When BaLi in Pm-3m is calculated with DFT (PBEsol), the volume is 41 Å³/atom.
We ran DFT (PBEsol) on GeS in R3m and found that its total magnetic moment per atom is 0.0 μB per atom.
We ran vdW-DF3-opt2 on Li3Ag2H3 in I4/mmm and found that its ΔEf is -0.3 eV/atom.
When α-SnS is calculated with HSE06 with spin-orbit coupling, the calculated Eg is 1.1 eV. When it is measured, the band gap is 1.1 eV (orthorhombic, approximate).
We ran r2SCAN meta-GGA on CdAs2O6 in P-31m and found that its electron effective mass is 0.27 mₑ.
We ran r2SCAN meta-GGA on BaAlGeH in P3m1 and found that its total magnetic moment per atom is 0.0 μB per atom.
When Li3Si in Cmmm is calculated with DFT (PBE), the total magnetic moment per atom is 0.0 μB per atom.
We ran r2SCAN meta-GGA on fluorite-type LaH2 (ε_biax = -1.5% in the (001) plane, all other strains zero) and found that its ab-plane ρ × λ is 16.77 10⁻¹⁶ Ω m², its c-axis resistivity scaling figure of merit (ρ0λ) is 17.29 10⁻¹⁶ Ω m², its E_strained − E_unstrained is 3.116 meV/atom and its mean in-plane stress σ∥ (positive = tensile) is -2.266 GPa.
We ran PBE force theorem, Monte Carlo on CoF3 in C2/c (transition: Néel) and found that its antiferromagnetic ordering temperature T_N (force theorem) is 217 K. In the lab, CoF3 (rhombohedral) shows a Néel temperature of 460 K (G-type).
When YFe4B8 in Fmmm is calculated with r2SCAN meta-GGA, the ρ is 5.51 g cm⁻³, the energy relative to competing phases is 412 meV/atom, the atomization energy per atom is 5.57 eV/atom and the Fermi-level density of states is 0.26 per eV per atom.
We ran r2SCAN meta-GGA on ThV2O7 in P63/mmc and found that its volume is 23 Å³/atom. Measurements on ThV2O7 (Pna21) find a volume of 14.23 Å³/atom (293 K, diffraction).
We ran optB88-vdW on Ga3P3H2 in R3m (remark: doubtful: it includes the strain energy of another functional's geometry) and found that its ΔEf is -0.2 eV/atom.